First-principles data

formula	space group	system	functional	remark	result	lab value
NiCuAl	No. 107	-	MACE-MPA-0 (machine-learned potential)	-	shear modulus (Hill average) 37.60 GPa; Young's modulus (Hill average) 103.8 GPa; elastic constant C11 149.1 GPa; elastic constant C12 147.1 GPa; elastic constant C13 128.9 GPa; elastic constant C33 203.2 GPa	-
Ge3Si3N8	No. 174	-	DFT (PBE)	-	shear modulus (Hill average) 97.50 GPa; Young's modulus (Hill average) 251.6 GPa; elastic constant C11 332.1 GPa; elastic constant C12 158.0 GPa; elastic constant C13 92.36 GPa; elastic constant C33 450.6 GPa	-
BaMgSeTe	No. 160	-	SevenNet-l3i5+D3(BJ) (machine-learned potential)	-	shear modulus (Hill average) 18.14 GPa; Young's modulus (Hill average) 47.89 GPa; elastic constant C11 66.82 GPa; elastic constant C12 36.82 GPa; elastic constant C13 31.06 GPa; elastic constant C33 67.02 GPa	-
CaGa2Se4	No. 82	-	DFT-LDA	-	shear modulus (Hill average) 17.12 GPa; Young's modulus (Hill average) 43.78 GPa; elastic constant C11 77.89 GPa; elastic constant C12 21.88 GPa; elastic constant C13 24.90 GPa	-
delafossite CuScO2	R-3m	-	PET-OMAD-S (machine-learned potential)	-	shear modulus (Hill average) 31.49 GPa; Young's modulus (Hill average) 88.01 GPa; highest zone-centre vibration of the computed cell 687.4 cm⁻¹; Poisson's ratio (Hill average) 0.397; longitudinal speed of sound in a polycrystal 6.307 km/s; transverse speed of sound in a polycrystal 2.603 km/s	-
rock-salt CaS	-	-	DFT (PBEsol)	-	shear modulus (Hill average) 42.14 GPa; Young's modulus (Hill average) 103.0 GPa; elastic constant C11 139.2 GPa; elastic constant C12 23.13 GPa; elastic constant C44 33.95 GPa	-
Ga4PAsSb2	No. 121	-	PET-OMat-S+D3(BJ) (machine-learned potential)	-	shear modulus (Hill average) 35.82 GPa; Young's modulus (Hill average) 89.54 GPa; elastic constant C11 93.19 GPa; elastic constant C12 45.49 GPa; elastic constant C13 42.00 GPa; elastic constant C33 91.55 GPa	-
Ge3Si	No. 115	-	DFT (PBEsol)	-	shear modulus (Hill average) 53.20 GPa; Young's modulus (Hill average) 129.0 GPa; elastic constant C11 153.9 GPa; elastic constant C12 22.13 GPa; elastic constant C13 48.48 GPa	-
hexagonal InN	-	-1.6% (0001) biaxial strain	DFT (PBEsol)	-	shear modulus (Hill average) 52.91 GPa; Young's modulus (Hill average) 141.8 GPa; elastic constant C11 224.2 GPa; elastic constant C12 119.6 GPa; elastic constant C13 97.57 GPa; elastic constant C33 252.2 GPa	InN (P63mc): C11 225 GPa (film, grazing-incidence inelastic x-ray scattering), C13 108 GPa (film, grazing-incidence inelastic x-ray scattering), C33 265 GPa (film, grazing-incidence inelastic x-ray scattering); unstrained InN (wurtzite, P63mc): C12 104 GPa (300 K)
RbO3Cl	No. 160	-	SevenNet-0 (machine-learned potential)	-	shear modulus (Hill average) 7.48 GPa; Young's modulus (Hill average) 19.37 GPa; elastic constant C11 36.94 GPa; elastic constant C12 15.71 GPa; elastic constant C13 11.71 GPa; elastic constant C33 13.31 GPa	-
Al4AsP3	No. 215	-	PET-OMat-S+D3(BJ) (machine-learned potential)	-	shear modulus (Hill average) 45.05 GPa; Young's modulus (Hill average) 114.7 GPa; highest zone-centre vibration of the computed cell 431.9 cm⁻¹; energy of mixing from AlP and AlAs in the F-43m structure 4.165 meV/atom; Poisson's ratio (Hill average) 0.273; Vickers hardness (empirical estimate) 6.803 GPa	-
InScN2	No. 156	-	PET-MAD-S 1.6 (machine-learned potential)	-	shear modulus (Hill average) 47.28 GPa; Young's modulus (Hill average) 126.7 GPa; elastic constant C11 221.4 GPa; elastic constant C12 115.7 GPa; elastic constant C13 106.0 GPa; elastic constant C33 137.7 GPa	-
zinc-blende ZnSe	F-43m	-2% biaxial strain in the (111) plane	DFT (PBEsol)	-	shear modulus (Hill average) 28.57 GPa; Young's modulus (Hill average) 75.94 GPa; energy relative to the unstrained cell 8.521 meV/atom; Poisson's ratio (Hill average) 0.329; longitudinal speed of sound in a polycrystal 4.506 km/s	unstrained ZnSe (F-43m): shear modulus 29.1 GPa, Young's modulus 69.6 GPa, longitudinal speed of sound 4.58 km/s; unstrained ZnSe (zinc blende, F-43m): Poisson's ratio 0.28
LiInS2	No. 156	-	DFT (PBE)	-	shear modulus (Hill average) 14.34 GPa; Young's modulus (Hill average) 37.47 GPa; elastic constant C11 64.41 GPa; elastic constant C12 30.60 GPa; elastic constant C13 15.95 GPa	-
VFe2In	No. 225	-	PET-OMAD-S (machine-learned potential)	-	shear modulus (Hill average) 78.51 GPa; Young's modulus (Hill average) 209.6 GPa; elastic constant C11 305.0 GPa; elastic constant C12 165.3 GPa; elastic constant C44 84.88 GPa; Poisson's ratio (Hill average) 0.335	-
Mn3FePt12	No. 123	-	PET-OMat-S (machine-learned potential)	-	shear modulus (Hill average) 75.89 GPa; Young's modulus (Hill average) 201.2 GPa; elastic constant C11 259.3 GPa; elastic constant C12 159.1 GPa; elastic constant C13 158.0 GPa; elastic constant C33 258.7 GPa	-
HfNbN2	No. 187	-	SevenNet-0 (machine-learned potential)	-	shear modulus (Hill average) 130.7 GPa; Young's modulus (Hill average) 340.6 GPa; elastic constant C11 426.9 GPa; elastic constant C12 165.8 GPa; elastic constant C13 197.0 GPa; elastic constant C33 694.5 GPa	-
GaAl2Sb2As	No. 119	-	PET-OMAD-S (machine-learned potential)	-	shear modulus (Hill average) 29.79 GPa; Young's modulus (Hill average) 75.57 GPa; elastic constant C11 100.1 GPa; elastic constant C12 22.21 GPa; elastic constant C13 41.02 GPa; elastic constant C33 80.33 GPa	-
AlGaSb2	No. 115	-	PET-OMAD-S (machine-learned potential)	-	shear modulus (Hill average) 27.75 GPa; Young's modulus (Hill average) 69.75 GPa; highest zone-centre vibration of the computed cell 321.7 cm⁻¹; energy of mixing from GaSb and AlSb in the F-43m structure 3.840 meV/atom; Poisson's ratio (Hill average) 0.257; longitudinal speed of sound in a polycrystal 4.161 km/s	-
purple plague (AuAl2)	No. 225	-	PET-OMAD-S (machine-learned potential)	-	shear modulus (Hill average) 36.29 GPa; Young's modulus (Hill average) 97.29 GPa; elastic constant C11 133.2 GPa; elastic constant C12 85.84 GPa; elastic constant C44 48.33 GPa; highest zone-centre vibration of the computed cell 313.6 cm⁻¹	-
TaVN	No. 156	-	PET-MAD-S 1.6 (machine-learned potential)	-	shear modulus (Hill average) 88.71 GPa; Young's modulus (Hill average) 237.2 GPa; elastic constant C11 406.4 GPa; elastic constant C12 124.3 GPa; elastic constant C13 182.7 GPa; elastic constant C33 399.6 GPa	-
RuNi3Si8	No. 12	-	PET-OMat-S (machine-learned potential)	-	shear modulus (Hill average) 41.08 GPa; Young's modulus (Hill average) 113.4 GPa; Poisson's ratio (Hill average) 0.380; longitudinal speed of sound in a polycrystal 6.498 km/s; transverse speed of sound in a polycrystal 2.855 km/s; elastic Debye temperature 400.3 K	-
CdHgS2	No. 115	-	DFT (PBEsol)	-	shear modulus (Hill average) 16.56 GPa; Young's modulus (Hill average) 45.58 GPa; highest zone-centre vibration of the computed cell 282.6 cm⁻¹; energy of mixing from HgS and CdS in the F-43m structure 3.683 meV/atom; Poisson's ratio (Hill average) 0.376; longitudinal speed of sound in a polycrystal 3.659 km/s	-
HfSiC2	No. 156	-	MACE-MPA-0 (machine-learned potential)	doubtful: it relaxed to a cell whose proportions differ from the given one's by over 8%	shear modulus (Hill average) 51.31 GPa; Young's modulus (Hill average) 139.2 GPa; elastic constant C11 260.8 GPa; elastic constant C12 154.5 GPa; elastic constant C13 118.8 GPa; elastic constant C33 186.4 GPa	-
zinc-blende GaP	-	-	DFT (PBEsol)	-	shear modulus (Hill average) 53.22 GPa; Young's modulus (Hill average) 132.0 GPa; elastic constant C11 134.4 GPa; elastic constant C12 59.60 GPa; elastic constant C44 67.41 GPa	shear modulus 56.5 GPa, Young's modulus 140 GPa, C11 141.2 GPa (single crystal, 300 K), C12 62.5 GPa (cubic, single crystal), C44 70.33 GPa (single crystal, 300 K)
CuTaW2	No. 99	-	EAM (force field)	doubtful: it relaxed to a cell whose proportions differ from the given one's by over 8%	shear modulus (Hill average) 96.27 GPa; Young's modulus (Hill average) 250.2 GPa; elastic constant C11 323.8 GPa; elastic constant C12 156.7 GPa; elastic constant C13 159.5 GPa; elastic constant C33 279.5 GPa	-
MgZn3O4	No. 8	-	PET-OMAD-S (machine-learned potential)	-	shear modulus (Hill average) 40.08 GPa; Young's modulus (Hill average) 109.4 GPa; highest zone-centre vibration of the computed cell 543.0 cm⁻¹; energy of mixing from ZnO and MgO in the P63mc structure -4.034 meV/atom; Poisson's ratio (Hill average) 0.365; longitudinal speed of sound in a polycrystal 6.153 km/s	-
zinc-blende BSb	-	-	PET-OMAD-S (machine-learned potential)	-	shear modulus (Hill average) 71.00 GPa; Young's modulus (Hill average) 171.9 GPa; elastic constant C11 168.1 GPa; elastic constant C12 64.59 GPa; elastic constant C44 87.78 GPa; Poisson's ratio (Hill average) 0.211	-
Li4IBr3	No. 221	-	DFT (PBEsol)	-	shear modulus (Hill average) 17.53 GPa; Young's modulus (Hill average) 43.23 GPa; highest zone-centre vibration of the computed cell 306.0 cm⁻¹; energy of mixing from LiBr and LiI in the Fm-3m structure 21.42 meV/atom; Poisson's ratio (Hill average) 0.233; longitudinal speed of sound in a polycrystal 3.631 km/s	-
fluorite-type SrCl2	Fm-3m	at 0.5 GPa	PET-OMAD-S (machine-learned potential)	-	shear modulus (Hill average) 15.06 GPa; Young's modulus (Hill average) 39.92 GPa; elastic constant C11 73.14 GPa; elastic constant C12 20.70 GPa; elastic constant C44 10.20 GPa; Poisson's ratio (Hill average) 0.326	SrCl2 (Fm-3m) at ambient pressure: C12 16.4 GPa, C44 9.72 GPa; SrCl2 (fluorite, Fm-3m) at ambient pressure: shear modulus 16.1 GPa, C11 68 GPa (single crystal, 300 K, ultrasonic), Poisson's ratio 0.328 (300 K, Hill average from single-crystal constants, resonance)
zinc-blende CdSe	-	+0.8% (001) biaxial strain	DFT (PBEsol)	-	shear modulus (Hill average) 15.45 GPa; Young's modulus (Hill average) 42.12 GPa; energy relative to the unstrained cell 0.450 meV/atom; mean in-plane stress, positive in tension 0.363 GPa; Poisson's ratio (Hill average) 0.363	CdSe (F-43m): Young's modulus 53 GPa (film, on GaSb (211)B substrate, nanoindentation); unstrained CdSe (P63mc): shear modulus 15.3 GPa, Poisson's ratio 0.37
zinc-blende GaAs	No. 216	-	DFT (PBEsol)	-	shear modulus (Hill average) 43.01 GPa; Young's modulus (Hill average) 107.2 GPa; elastic constant C11 110.3 GPa; elastic constant C12 50.43 GPa; elastic constant C44 54.83 GPa	shear modulus 46.6 GPa, Young's modulus 117 GPa, C11 118.8 GPa (zinc blende), C12 53.84 GPa (zincblende, single crystal, 298 K, adiabatic), C44 59.44 GPa (zincblende, single crystal, 298 K, adiabatic)